DFT results

| crystal | symmetry | functional | result | experiment |
|---|---|---|---|---|
| Zr₄PTe₅ | No. 12 | r²SCAN+rVV10 | energy above hull (E_hull) 15 meV per atom; cohesive energy per atom 5.18 eV atom⁻¹; DOS at E_F 0.31 per eV per atom; γ_band 7.4 mJ/(mol K²); calculated density 6.46 g/cm3; formation energy with SOC -1.176 eV atom⁻¹ | - |
| Mo₂Ti | No. 139 | r²SCAN | energy above hull (E_hull) 0.0 meV per atom; cohesive energy per atom 5.46 eV atom⁻¹; DOS at E_F 0.71 per eV per atom; γ_band 5.01 mJ/(mol K²); calculated density 8.46 g/cm3 | - |
| Sr3BiFe2O9 | P-3m1 | r²SCAN+U | energy above hull (E_hull) 37 meV per atom; DOS at E_F 0.06 per eV per atom; γ_band 2.2 mJ/(mol K²); calculated density 6.35 g/cm3; formation energy with SOC -2.135 eV atom⁻¹ | - |
| NiIrO4 | Cmmm | r²SCAN | energy above hull (E_hull) 3 meV per atom; cohesive energy per atom 4.82 eV atom⁻¹; DOS at E_F 0.26 per eV per atom; γ_band 3.66 mJ/(mol K²); calculated density 8.59 g/cm3; formation energy with SOC -0.982 eV atom⁻¹ | - |
| A15 Ta₃Sb | - | r²SCAN | energy above hull (E_hull) 0.0 meV per atom; cohesive energy per atom 6.77 eV atom⁻¹; DOS at E_F 0.30 per eV per atom; γ_band 2.80 mJ/(mol K²); calculated density 15.08 g/cm3; formation energy with SOC -0.174 eV atom⁻¹ | Sommerfeld coefficient 4.28 mJ/(mol K²) (in a somewhat non-stoichiometric sample, from the heat capacity, on a sintered polycrystal) |
| CrMoTa₄ | No. 123 | r²SCAN | energy above hull (E_hull) 44 meV per atom; cohesive energy per atom 6.86 eV atom⁻¹; DOS at E_F 0.82 per eV per atom; γ_band 11.64 mJ/(mol K²); calculated density 14.61 g/cm3; formation energy with SOC -0.049 eV atom⁻¹ | - |
| PdMg₃ | No. 62 | r²SCAN | energy above hull (E_hull) 16 meV per atom; cohesive energy per atom 2.71 eV atom⁻¹; DOS at E_F 0.40 per eV per atom; γ_band 3.76 mJ/(mol K²); calculated density 3.75 g/cm3 | - |
| AlCoLa | No. 12 | r²SCAN | energy above hull (E_hull) 52 meV per atom; cohesive energy per atom 4.40 eV atom⁻¹; DOS at E_F 0.64 per eV per atom; γ_band 4.53 mJ/(mol K²); calculated density 6.18 g/cm3 | - |
| Ga₈Ni₄Mg | No. 139 | r²SCAN | energy above hull (E_hull) 90 meV per atom; cohesive energy per atom 3.58 eV atom⁻¹; DOS at E_F 0.37 per eV per atom; γ_band 11.4 mJ/(mol K²); calculated density 7.49 g/cm3 | - |
| Y2ScSnC | P4/mmm | r²SCAN | energy above hull (E_hull) 19 meV per atom; cohesive energy per atom 5.43 eV atom⁻¹; DOS at E_F 0.47 per eV per atom; γ_band 5.50 mJ/(mol K²); calculated density 5.39 g/cm3; formation energy with SOC -0.801 eV atom⁻¹ | - |
| RhPd3B2 | C2/m | r²SCAN | energy above hull (E_hull) 38 meV per atom; cohesive energy per atom 5.30 eV atom⁻¹; DOS at E_F 0.28 per eV per atom; γ_band 3.96 mJ/(mol K²); calculated density 9.84 g/cm3 | - |
| BaAlSn | P63/mmc | r²SCAN | energy above hull (E_hull) 8 meV per atom; cohesive energy per atom 3.53 eV atom⁻¹; DOS at E_F 0.55 per eV per atom; γ_band 3.90 mJ/(mol K²); calculated density 4.81 g/cm3; formation energy with SOC -0.570 eV atom⁻¹ | - |